With phonons alone in r2SCAN, at 300 K, we obtain for AlB2-type ThAl2 a r2SCAN electron mean free path at 300 K of 32.5 nm.

Calculations on CaCl2 (Fm-3m, No. 225) (on the lattice of SrCl2) with PBEsol yield an average nearest-neighbor distance of 2.990 angstrom and a mean distance between the calcium site and the 8 closest atoms of 2.990 angstrom.

With PBE, we obtain for Cu2Sb-type Mn2As a cell volume per atom of 14 Å³/atom. Experiment gives it a volume of 14.86 Å³/atom (diffraction).

With PBEsol, we obtain for Cu4AsTe3 (Cmm2) a mass per unit volume of 7.20 g cm⁻³ and a N(EF) of 0.36 per eV per atom.

Calculations on Pt2AuCd (P2/m) with PBE yield a formation enthalpy of -0.2 eV per atom.

With PBE, we obtain for AgAl (P-3m1, No. 164) an electronic DOS in a window of about ±0.2 eV centered on the Fermi energy of 0.301 states/eV per atom.

Calculations on Na3Tl2 (R-3m, No. 166) with r²SCAN yield a formation enthalpy of -0.1 eV per atom.

Calculations on HfSn (P213) with r²SCAN yield a mass per unit volume of 10.99 g cm⁻³, a cohesive energy per atom of 5.11 eV per atom and a N(EF) of 0.862 per eV per atom.

Calculations on ilmenite-type CdSnO3 with r²SCAN yield a calculated Kane energy at the minimum direct band gap of 0.00 eV and a calculated absorption onset offset E_onset − Eg of 0.54 eV.

Calculations on K2CN2 (C2/m, No. 12) with HSE06 yield a calculated Eg of 4.7 eV.

Calculations on CuS (Amm2) with r²SCAN yield a mass per unit volume of 4.72 g cm⁻³, an energy above the convex hull of competing phases of 17 meV/atom and a N(EF) of 0.28 per eV per atom. In the lab, CuS (covellite, P63/mmc) shows a density of 4.7 g/cm³.

With r2SCAN+rVV10, we obtain for BaMg4Hg5 (R-3m) a cell volume per atom of 24 Å³/atom.

With r2SCAN+rVV10, we obtain for CaThAs2 (R-3m) a net magnetization of 0.0 Bohr magnetons per atom.

Calculations on K2NiXeO6 (Fm-3m, No. 225) with r2SCAN+U yield a site magnetic moment (max.) of 1.73 μB, a magnetisation μ0M of 0.00 T and an E(lowest non-FM order) − E(FM) of -34 meV per magnetic atom.

With PBE, we obtain for tetragonal GeO2 a calculated lowest direct band-gap energy E_dir of 0.833 eV. Measurements on GeO2 (P42/mnm) find a band gap of 4.68 eV (rutile, 10 K, optical absorption).

Calculations on ScIn2AlN4 (Cmmm, No. 65) with rev-vdW-DF2 yield a calculated lowest direct band-gap energy E_dir of 1.018 eV.

With r²SCAN, we obtain for Rb2LiPO4 (Cmc2_1, No. 36) a cell volume per atom of 16 Å³/atom. Experimentally, it has a volume of 15.45 Å³/atom (296 K, diffraction).

Calculations on SrBiO2Br (I4mm) with PBE yield a cell volume per atom of 22 Å³/atom. In experiments on SrBiO2Br (Cmcm), the volume is 20.88 Å³/atom (diffraction).

With PBEsol, we obtain for CaGaSnH (P3m1) (on the lattice of CaGaGeH) an electronic DOS in a window of about ±0.2 eV centered on the Fermi energy of 0.026 states/eV per atom.

Calculations on K4Sn23 (I-43m, No. 217) (no spin) with r2SCAN+rVV10 yield a cell volume per atom of 34 Å³/atom. Experiment gives K4Sn23 (Pm-3n) a volume of 32.24 Å³/atom (diffraction).

With PBE, for the best-conducting or the mean polarisation, we obtain for C14 ZrAl2 (wavelength: 250, thickness: 10) a ħω_p of the lowest plasmon (most conductive polarisation or polarisation average) of 15.89 eV.

With r²SCAN, we obtain for Ti2MoB2 (P4/mbm) a net magnetization of 0.0 Bohr magnetons per atom.

With PET-OMat-S (machine-learned potential), we obtain for TiTaW2 (P4/mmm) a c44 of 35.53 GPa, a Poisson's ratio (Hill) of 0.414, a longitudinal sound speed in the polycrystalline material of 4.131 km/s, a vt (polycrystal) of 1.579 km/s and an elastic-constant Debye temperature TD of 209.1 K.

Calculations on PbBi2O4 (I4/mmm, No. 139) with r2SCAN+rVV10 yield a calculated min. direct gap of 0.55 eV.